Calculated properties

YAl2 (Fd-3m); DFT-r2SCAN; electronic DOS in a window of about ±0.2 eV centered on the Fermi energy 0.531 states/eV per atom
AgS2 (Pnnm); DFT-r2SCAN; net spin moment 0.00 μ_B/atom
B33 TiNi; DFT-PBE; net spin moment 0.00 μ_B/atom
VFeSi (#62); DFT-r2SCAN; maximum local magnetic moment 2.28 Bohr magnetons; J<sub>s</sub> 0.00 T; magnitude of the spin polarisation P at the Fermi energy 0.0 %; energy advantage of parallel spin alignment over the best alternative arrangement -34 meV per magnetic atom
Si3C (Imm2), P substituting for Si (site 3 of 3), 1 in 24; GFN1-xTB (tight binding); electronic DOS in a window of about ±0.4 eV centered on the Fermi energy 0.179 states/eV per atom
B<sub>2</sub>NP (#156); PET-OMAD-S (machine-learned potential) (remark: without LO-TO splitting); ω<sub>max</sub>(Γ) 963 1/cm
PbYCuSe<sub>3</sub> (#63); DFT-r2SCAN; net spin moment 0.00 μ_B/atom
AlBP2 (R3m), +1.6% uniaxial strain along [0001]; DFT-PBEsol; compression modulus 103 GPa
Na<sub>3</sub>Ni<sub>2</sub>AlO<sub>6</sub> (#12); r²SCAN+U; ΔE vs. competing phases 17 meV per atom
cubic SrTiO<sub>3</sub> (#221); DFT-PBEsol; one-third of the trace of the high-frequency dielectric tensor 6.357; vs lab value: electronic permittivity = 5.8 (powder, infrared reflectivity fit)
Na3LiCl4 (Pm-3m); DFT-PBEsol; E<sub>f</sub> -1.82 eV/atom
MgSO4 (I41/amd); DFT-r2SCAN; net spin moment 0.00 μ_B/atom
Fe<sub>5</sub>Co<sub>3</sub> (#127); DFT-r2SCAN; E<sub>f</sub> -0.18 eV/atom
BaSi<sub>3</sub>P<sub>2</sub>S<sub>4</sub> (#1); r²SCAN+rVV10; V/N 22.0 Å³/atom
NiCoSi<sub>2</sub> (#123), constrained to the RuCoSi<sub>2</sub> lattice; DFT-PBEsol; electronic DOS in a window of about ±0.2 eV centered on the Fermi energy 0.615 states/eV per atom; mean magnitude of the group velocity on the Fermi surface 3.865 10⁵ m/s; orientationally averaged unscreened plasma frequency 5.360 eV; Drude plasma frequency for light polarized in the basal plane 5.595 eV; ħω_p,c 4.856 eV; direction-averaged ρλ 8.461 10⁻¹⁶ Ω m²
CsMoO<sub>3</sub>(IO<sub>3</sub>) (#33); an optimally tuned hybrid (PBE-based); tuned fraction of short-range exact exchange 26.2 %; Wannier spread Ω of the orbital used for tuning 0.92 Å²
Cs3Hg4F12 (P4/mmm); DFT-r2SCAN; net spin moment 0.00 μ_B/atom
YAlO<sub>3</sub>, (11-20) film, roughly 8 angstroms thick, using the ordered phase's crystallographic axes; HSE06@PBE; calculated energy gap 5.66 eV
Cs<sub>2</sub>ThTeO<sub>6</sub> (#164); DFT-r2SCAN; V/N 23.9 Å³/atom
K2BiH (Cmcm); an optimally tuned hybrid (PBE-based); tuned fraction of short-range exact exchange 39.0 %; Wannier spread Ω of the orbital used for tuning 4.05 Å²
KSi<sub>2</sub>N<sub>3</sub> (#44); DFT-HSE06; calculated energy gap 4.21 eV
HgInTe<sub>2</sub>Br (#31); r²SCAN+rVV10; ρ 6.05 g/cm³; ΔE vs. competing phases 30 meV per atom; atomization energy per atom 2.44 eV/atom
Rb<sub>4</sub>V<sub>2</sub>O<sub>7</sub> (#12); r²SCAN+rVV10; rigidity modulus 19 GPa; modulus of elasticity in tension 48 GPa
CuBSe2 (P-4m2); DFT-HSE06; net spin moment 0.00 μ_B/atom